Computed values

crystal  symmetry  functional  result  measured
FeNi$_{5}$Zn$_{4}$  P4/mmm, tetragonal  r²SCAN  energy above hull (E$_{hull}$) 14 meV atom⁻¹; cohesive energy 3.59 eV/atom; DOS at E$_{F}$ 0.35 per eV per atom; unrenormalised electronic heat capacity coefficient 8.2 mJ/(mol K²); density 8.78 g/cm^3  -
Co$_{5}$Ni$_{4}$Rh  P1, triclinic  r²SCAN  energy above hull (E$_{hull}$) 41 meV atom⁻¹; cohesive energy 4.75 eV/atom; DOS at E$_{F}$ 0.93 per eV per atom; unrenormalised electronic heat capacity coefficient 21.8 mJ/(mol K²); density 9.51 g/cm^3  -
Bi3AlPd12  #123  r²SCAN  energy above hull (E$_{hull}$) 16 meV atom⁻¹; cohesive energy 4.05 eV/atom; DOS at E$_{F}$ 0.49 per eV per atom; unrenormalised electronic heat capacity coefficient 18.6 mJ/(mol K²); density 12.11 g/cm^3; SOC-corrected formation energy -0.286 eV/atom  -
ZrIrSi2  Cmcm  r²SCAN  energy above hull (E$_{hull}$) 72 meV atom⁻¹; cohesive energy 6.39 eV/atom; DOS at E$_{F}$ 0.56 per eV per atom; unrenormalised electronic heat capacity coefficient 5.24 mJ/(mol K²); density 8.72 g/cm^3; SOC-corrected formation energy -0.844 eV/atom  -
Ni2SeS  Cmm2  r²SCAN  energy above hull (E$_{hull}$) 91 meV atom⁻¹; cohesive energy 4.02 eV/atom; DOS at E$_{F}$ 1.01 per eV per atom; unrenormalised electronic heat capacity coefficient 9.56 mJ/(mol K²); density 5.45 g/cm^3  -
Y3Sc2  C2/c  r²SCAN  energy above hull (E$_{hull}$) 39 meV atom⁻¹; cohesive energy 4.04 eV/atom; DOS at E$_{F}$ 0.94 per eV per atom; unrenormalised electronic heat capacity coefficient 11.10 mJ/(mol K²); density 3.93 g/cm^3  -
Zr$_{3}$CuC  Cmcm, orthorhombic  r²SCAN  energy above hull (E$_{hull}$) 0.0 meV atom⁻¹; cohesive energy 6.24 eV/atom; DOS at E$_{F}$ 0.49 per eV per atom; unrenormalised electronic heat capacity coefficient 5.80 mJ/(mol K²); density 6.75 g/cm^3  -
Hf$_{3}$NbC$_{4}$  Cmmm, orthorhombic  r²SCAN  energy above hull (E$_{hull}$) 1 meV atom⁻¹; cohesive energy 7.99 eV/atom; DOS at E$_{F}$ 0.19 per eV per atom; unrenormalised electronic heat capacity coefficient 3.60 mJ/(mol K²); density 11.57 g/cm^3; SOC-corrected formation energy -0.989 eV/atom  -
LaMgPd$_{4}$  F$\bar{4}$3m, cubic  r²SCAN  energy above hull (E$_{hull}$) 86 meV atom⁻¹; cohesive energy 4.37 eV/atom; DOS at E$_{F}$ 0.45 per eV per atom; unrenormalised electronic heat capacity coefficient 6.30 mJ/(mol K²); density 8.75 g/cm^3  -
ordered RuI$_{1.5}$Cl$_{1.5}$  Pm, monoclinic  r2SCAN+rVV10  energy above hull (E$_{hull}$) 17 meV atom⁻¹; cohesive energy 3.18 eV/atom; DOS at E$_{F}$ 0.19 per eV per atom; unrenormalised electronic heat capacity coefficient 1.80 mJ/(mol K²); density 5.08 g/cm^3; SOC-corrected formation energy -0.466 eV/atom  -
LaSbOSe$_{2}$  P4/nmm, tetragonal  r2SCAN+rVV10  energy above hull (E$_{hull}$) 0.0 meV atom⁻¹; cohesive energy 4.93 eV/atom; DOS at E$_{F}$ 0.005 per eV per atom; unrenormalised electronic heat capacity coefficient 0.055 mJ/(mol K²); density 6.04 g/cm^3; SOC-corrected formation energy -1.875 eV/atom  -
LuCo$_{3}$P$_{2}$  Pmmn, orthorhombic  r²SCAN  energy above hull (E$_{hull}$) 2 meV atom⁻¹; cohesive energy 5.10 eV/atom; DOS at E$_{F}$ 0.44 per eV per atom; unrenormalised electronic heat capacity coefficient 6.18 mJ/(mol K²); density 9.13 g/cm^3  -
Ba$_{2}$Mg$_{4}$AgSn$_{3}$  P$\bar{4}$m2, tetragonal  r²SCAN  energy above hull (E$_{hull}$) 52 meV atom⁻¹; cohesive energy 2.85 eV/atom; DOS at E$_{F}$ 0.39 per eV per atom; unrenormalised electronic heat capacity coefficient 9.1 mJ/(mol K²); density 4.84 g/cm^3; SOC-corrected formation energy -0.491 eV/atom  -
Ca$_{3}$Pd$_{7}$Al$_{2}$  R$\bar{3}$m, rhombohedral  r²SCAN  energy above hull (E$_{hull}$) 0.0 meV atom⁻¹; cohesive energy 4.32 eV/atom; DOS at E$_{F}$ 0.35 per eV per atom; unrenormalised electronic heat capacity coefficient 9.8 mJ/(mol K²); density 6.92 g/cm^3  -
CuGe2As3  Cc  r²SCAN  energy above hull (E$_{hull}$) 0.0 meV atom⁻¹; cohesive energy 3.44 eV/atom; DOS at E$_{F}$ 0.03 per eV per atom; unrenormalised electronic heat capacity coefficient 0.42 mJ/(mol K²); density 5.46 g/cm^3  -
EuHf$_{2}$N$_{3}$  P$\bar{3}$m1, trigonal  r²SCAN  energy above hull (E$_{hull}$) 0.0 meV atom⁻¹; cohesive energy 6.71 eV/atom; DOS at E$_{F}$ 0.25 per eV per atom; unrenormalised electronic heat capacity coefficient 3.54 mJ/(mol K²); density 11.76 g/cm^3; SOC-corrected formation energy -1.833 eV/atom  -
inverse perovskite La$_{3}$InO  -  r2SCAN+rVV10  energy above hull (E$_{hull}$) 0.0 meV atom⁻¹; cohesive energy 5.26 eV/atom; DOS at E$_{F}$ 0.52 per eV per atom; unrenormalised electronic heat capacity coefficient 6.10 mJ/(mol K²); density 7.01 g/cm^3  -
InTe$_{2}$  C2/m, monoclinic  r2SCAN+rVV10  energy above hull (E$_{hull}$) 81 meV atom⁻¹; cohesive energy 2.83 eV/atom; DOS at E$_{F}$ 0.06 per eV per atom; unrenormalised electronic heat capacity coefficient 0.45 mJ/(mol K²); density 6.29 g/cm^3; SOC-corrected formation energy -0.275 eV/atom  -
Mg$_{2}$IrIn  P6$_{3}$/mmc, hexagonal  r²SCAN  energy above hull (E$_{hull}$) 0.0 meV atom⁻¹; cohesive energy 3.61 eV/atom; DOS at E$_{F}$ 0.45 per eV per atom; unrenormalised electronic heat capacity coefficient 4.24 mJ/(mol K²); density 7.70 g/cm^3; SOC-corrected formation energy -0.371 eV/atom  -
Li$_{2}$PtAu$_{5}$  I4/mmm, tetragonal  r²SCAN  energy above hull (E$_{hull}$) 1 meV atom⁻¹; cohesive energy 3.63 eV/atom; DOS at E$_{F}$ 0.22 per eV per atom; unrenormalised electronic heat capacity coefficient 4.24 mJ/(mol K²); density 15.58 g/cm^3; SOC-corrected formation energy -0.387 eV/atom  -
TiMnCoSn  F$\bar{4}$3m, cubic  r²SCAN  energy above hull (E$_{hull}$) 139 meV atom⁻¹; cohesive energy 4.15 eV/atom; DOS at E$_{F}$ 1.06 per eV per atom; unrenormalised electronic heat capacity coefficient 9.96 mJ/(mol K²); density 7.71 g/cm^3; SOC-corrected formation energy -0.176 eV/atom  -
BaPd$_{6}$O$_{12}$  C2/m, monoclinic  r²SCAN  energy above hull (E$_{hull}$) 3 meV atom⁻¹; cohesive energy 4.00 eV/atom; DOS at E$_{F}$ 0.34 per eV per atom; unrenormalised electronic heat capacity coefficient 15.4 mJ/(mol K²); density 6.85 g/cm^3  -
ZrVMn  Amm2, orthorhombic  r²SCAN  energy above hull (E$_{hull}$) 56 meV atom⁻¹; cohesive energy 4.63 eV/atom; DOS at E$_{F}$ 0.97 per eV per atom; unrenormalised electronic heat capacity coefficient 6.84 mJ/(mol K²); density 6.63 g/cm^3  -
Sc$_{8}$P$_{3}$Se$_{4}$S  R$\bar{3}$m, rhombohedral  r²SCAN  energy above hull (E$_{hull}$) 11 meV atom⁻¹; cohesive energy 5.35 eV/atom; DOS at E$_{F}$ 0.39 per eV per atom; unrenormalised electronic heat capacity coefficient 14.7 mJ/(mol K²); density 4.27 g/cm^3  -
Hf$_{5}$Ga$_{3}$  P6$_{3}$/mcm, hexagonal  r²SCAN  energy above hull (E$_{hull}$) 0.0 meV atom⁻¹; cohesive energy 5.55 eV/atom; DOS at E$_{F}$ 0.67 per eV per atom; unrenormalised electronic heat capacity coefficient 12.56 mJ/(mol K²); density 11.74 g/cm^3; SOC-corrected formation energy -0.513 eV/atom  formation enthalpy -363.2 kJ/mol (298 K, direct synthesis calorimetry)
CrPd$_{9}$Zn$_{2}$  P4/mmm, tetragonal  r²SCAN  energy above hull (E$_{hull}$) 25 meV atom⁻¹; cohesive energy 3.88 eV/atom; DOS at E$_{F}$ 1.04 per eV per atom; unrenormalised electronic heat capacity coefficient 29.4 mJ/(mol K²); density 10.82 g/cm^3  -
Zr$_{2}$CuAu$_{3}$Al$_{2}$  P3m1, trigonal  r²SCAN  energy above hull (E$_{hull}$) 24 meV atom⁻¹; cohesive energy 4.64 eV/atom; DOS at E$_{F}$ 0.50 per eV per atom; unrenormalised electronic heat capacity coefficient 9.52 mJ/(mol K²); density 10.44 g/cm^3; SOC-corrected formation energy -0.587 eV/atom  -
CeGdGa2I2  P3m1  r2SCAN+rVV10  energy above hull (E$_{hull}$) 1 meV atom⁻¹; cohesive energy 4.14 eV/atom; DOS at E$_{F}$ 0.07 per eV per atom; unrenormalised electronic heat capacity coefficient 1.02 mJ/(mol K²); density 6.32 g/cm^3  -
CoTe  R3m  r²SCAN  energy above hull (E$_{hull}$) 155 meV atom⁻¹; cohesive energy 3.47 eV/atom; DOS at E$_{F}$ 0.86 per eV per atom; unrenormalised electronic heat capacity coefficient 4.04 mJ/(mol K²); density 8.08 g/cm^3; SOC-corrected formation energy 0.036 eV/atom  CoTe (B8, P63/mmc): density 8.77 g/cm³; CoTe (NiAs type, P63/mmc): formation enthalpy -37.6 kJ/mol (298 K)
Zr$_{4}$CuGe  I422, tetragonal  r²SCAN  energy above hull (E$_{hull}$) 28 meV atom⁻¹; cohesive energy 5.53 eV/atom; DOS at E$_{F}$ 1.22 per eV per atom; unrenormalised electronic heat capacity coefficient 17.28 mJ/(mol K²); density 7.06 g/cm^3  -
Sc$_{12}$Fe$_{6}$Zn  Im$\bar{3}$, cubic  r²SCAN  energy above hull (E$_{hull}$) 128 meV atom⁻¹; cohesive energy 4.09 eV/atom; DOS at E$_{F}$ 0.91 per eV per atom; unrenormalised electronic heat capacity coefficient 40.9 mJ/(mol K²); density 4.22 g/cm^3  -
Cu$_{3}$As  I$\bar{4}$3d, cubic  r²SCAN  energy above hull (E$_{hull}$) 7 meV atom⁻¹; cohesive energy 3.63 eV/atom; DOS at E$_{F}$ 0.20 per eV per atom; unrenormalised electronic heat capacity coefficient 1.84 mJ/(mol K²); density 8.04 g/cm^3  density 8 g/cm³ (cubic)